We ran DFT (r2SCAN) on pyrite-type NiS2 (No. 205) and found that its calculated lowest direct bandgap is 0.82 eV.
We ran HISS on 1T-ZrSe2 (No. 164) (r2SCAN+rVV10 optimized structure) and found that its calculated lowest direct bandgap is 2.19 eV. In the lab, it shows a smallest direct gap of 1.61 eV.
We ran hybrid DFT (HSE06) on Cs2SnF4 (No. 62) and found that its calculated lowest direct bandgap is 3.27 eV.
When Y2NiAlO6 (No. 14) is calculated with r2SCAN+U, the calculated lowest direct bandgap is 0.85 eV.
When Li4Mn3Sb(PO4)4 (No. 1) is calculated with r2SCAN+U, the calculated lowest direct bandgap is 2.46 eV and the calculated band gap with SOC is 1.56 eV.
We ran hybrid DFT (HSE06) on C14H14N4O7 (No. 4) and found that its calculated lowest direct bandgap is 2.61 eV and its calculated band gap with SOC is 2.61 eV.
When Ti2Fe2Ru2GaAl (No. 115) is calculated with hybrid DFT (HSE06), the calculated lowest direct bandgap is 0.64 eV.
We ran PBE0 on Ti2O3F2 (C2/c) and found that its calculated lowest direct bandgap is 5.24 eV, its density is 3.90 g cm⁻³ and its energy relative to competing phases is 32 meV per atom.
We ran hybrid DFT (HSE06) on NaLiSnSe2 (No. 12) and found that its calculated lowest direct bandgap is 1.82 eV, its calculated band gap with SOC is 1.78 eV and its calculated min. direct gap (incl. SOC) is 1.78 eV.
We ran hybrid DFT (HSE06) on Ba3Ru2O9 (No. 167) and found that its calculated lowest direct bandgap is 1.12 eV.
When MgPtF6 (No. 148) is calculated with hybrid DFT (HSE06), the calculated lowest direct bandgap is 4.73 eV, the calculated band gap with SOC is 4.60 eV and the calculated min. direct gap (incl. SOC) is 4.62 eV.
When RbCeCl5 (C2/c) is calculated with r2SCAN+rVV10, the calculated lowest direct bandgap is 1.69 eV.
When GdZnPO (No. 166) is calculated with hybrid DFT (HSE06), the calculated lowest direct bandgap is 2.07 eV.
When Pb2O3 (P21/c) (on the r2SCAN structure) is calculated with CAM-B3LYP, the calculated lowest direct bandgap is 4.85 eV.
When Ga3Cl7 (Pna21) is calculated with hybrid DFT (HSE06), the calculated lowest direct bandgap is 5.06 eV and the calculated band gap with SOC is 5.05 eV.
We ran hybrid DFT (HSE06) on MgInF5 (No. 15) and found that its calculated lowest direct bandgap is 7.07 eV.
We ran hybrid DFT (HSE06) on Nb3O7F (Pmmn) and found that its calculated lowest direct bandgap is 4.81 eV, its density is 5.08 g cm⁻³ and its energy relative to competing phases is 15 meV per atom. Measurements on Nb3O7F (orthorhombic, Cmmm) find a density of 4.37 g/cm³ (calculated from X-ray cell).
When C8H18Cd2Cl4N2O6 (No. 14) is calculated with hybrid DFT (HSE06), the calculated lowest direct bandgap is 5.75 eV and the calculated band gap with SOC is 5.75 eV.
When KTlAl2O4 (Pbca) is calculated with hybrid DFT (HSE06), the calculated lowest direct bandgap is 4.09 eV.
When Tb2SnS5 (No. 55) is calculated with hybrid DFT (HSE06) (remark: 4f levels left out), the calculated lowest direct bandgap is 0.98 eV, the calculated band gap with SOC is 0.92 eV and the calculated min. direct gap (incl. SOC) is 0.98 eV.
When V2SiO5 (No. 70) is calculated with r2SCAN+U, the calculated lowest direct bandgap is 1.51 eV.
We ran hybrid DFT (HSE06) on KAgGaAlO4 (No. 4) and found that its calculated lowest direct bandgap is 3.25 eV.
We ran r2SCAN+U on Li3NiMn3O8 (No. 2) and found that its calculated lowest direct bandgap is 1.32 eV.
We ran hybrid DFT (HSE06) on WHg7As7P6 (No. 146) and found that its calculated lowest direct bandgap is 0.53 eV.
When BaBAsS4 (No. 62) is calculated with hybrid DFT (HSE06), the calculated lowest direct bandgap is 3.35 eV and the calculated band gap with SOC is 3.33 eV.
When Na5EuNbP4 (Cc) is calculated with hybrid DFT (HSE06), the calculated lowest direct bandgap is 1.47 eV.
When P2Se5 (P21/c) (on the r2SCAN+rVV10 structure) is calculated with HLE17, the calculated lowest direct bandgap is 1.43 eV.
When Cs4Mg3F10 (No. 64) is calculated with DFT (r2SCAN), the calculated lowest direct bandgap is 7.38 eV.
When NaCu3TiSe4 (P-43m) is calculated with hybrid DFT (HSE06), the calculated lowest direct bandgap is 2.78 eV and the calculated band gap with SOC is 2.37 eV.
When Bi2MgInO6 (No. 146) is calculated with DFT (r2SCAN), the calculated lowest direct bandgap is 0.45 eV and the calculated band gap with SOC is 0.27 eV.
We ran hybrid DFT (HSE06) on C7H3NO4Pb (No. 14) and found that its calculated lowest direct bandgap is 4.26 eV, its calculated band gap with SOC is 4.06 eV and its calculated min. direct gap (incl. SOC) is 4.22 eV.
When SnGe2O6 (No. 15) is calculated with GW (G₀W₀@r2SCAN), the calculated lowest direct bandgap is 5.31 eV, the quasiparticle weight at the valence band maximum is 0.78, the spectral weight of the quasiparticle peak at the CBM is 0.84, the calculated band gap with SOC is 5.16 eV and the calculated min. direct gap (incl. SOC) is 5.31 eV.